Simulation summary

[HSE06] trigonal intermetallic Ni2CuGa3 (P-3m1), lattice fixed to that of Ni2CuAl3 (remark: without LO-TO splitting): maximum zone-center phonon frequency (no LO-TO splitting) = 231 cm^-1
[r2SCAN] TaSbO4 (P-1): r2SCAN electronic dielectric constant = 5.26
[r2SCAN] SrRhZnSi2 (I-4m2): orbital-resolved DOS at EF for Sr 4d (eV⁻¹ per Sr atom) = 0.47, orbital-resolved DOS at EF for Rh 4d (eV⁻¹ per Rh atom) = 0.88, orbital-resolved DOS at EF for Zn 3d (eV⁻¹ per Zn atom) = 0.025, orbital-resolved DOS at EF for Si 3p (eV⁻¹ per Si atom) = 0.44
[r²SCAN+rVV10] triclinic C7H12ClCuN5O6 (P-1): shortest Cu–N bond length = 1.97 angstrom, shortest Cu–Cl bond length = 2.29 angstrom
[LDA] tetragonal BST50 (P4/mmm), +0.8% (001) biaxial strain: calculated direct gap Eg,dir = 1.929 eV; vs measured: BaSrTi2O6 (alloy, Pm-3m): smallest direct gap = 3.96 eV (film, optical transmittance)
[PBEsol] monoclinic Cs2MoO2S2 (C2/c): lowest optical-branch frequency at the BZ center (negative for an imaginary mode) = 27.02 cm^-1, mean high-frequency relative permittivity = 3.455, directionally averaged long-wavelength refractive index = 1.859
[LDA] cubic HfCu3S4 (hafnium copper sulfide) (P-43m): electronic DOS in a window of about ±0.4 eV centered on the Fermi energy = 0.729 states/eV per atom
[r²SCAN with spin–orbit coupling] monoclinic Cu2Al2Se3S (C2), mobile holes (h⁺): highest power factor normalised by the relaxation time at room temperature = 11 ×10¹⁰ W/(m K² s), highest power factor normalised by the relaxation time at 600 K = 34 ×10¹⁰ W/(m K² s), highest power factor normalised by the relaxation time at 900 K = 48 ×10¹⁰ W/(m K² s)
[r²SCAN+rVV10] orthorhombic SrTeS3 (Pnma): electron effective mass along b = 0.43 m_0, electron effective mass along c = 0.92 m_0, electron effective mass along a = 3.0 m_0
[PBEsol] tetragonal NbRuN (niobium ruthenium nitride) (P4/nmm): bulk modulus = 308 GPa
[r²SCAN+rVV10] C21H15ClO (Cc): occupation n_2p per C atom = 2.8, DOS-weighted average of E − E_VBM over occupied C 2p states = -4.67 eV, occupation n_1s per H atom = 0.7, DOS-weighted average of E − E_VBM over occupied H 1s states = -5.73 eV, occupation n_2p per O atom = 4.6, DOS-weighted average of E − E_VBM over occupied O 2p states = -2.95 eV
[r²SCAN+rVV10] C14H10BrNS (P-1): bulk modulus divided by modulus of rigidity = 2.49, longitudinal elastic wave velocity (vl) = 3.28 km/s, sound velocity vT (shear mode) = 1.68 km/s, average speed of sound = 1.88 km/s, T_Debye = 254 K, minimum lattice thermal conductivity κ_min = 0.76 W/mK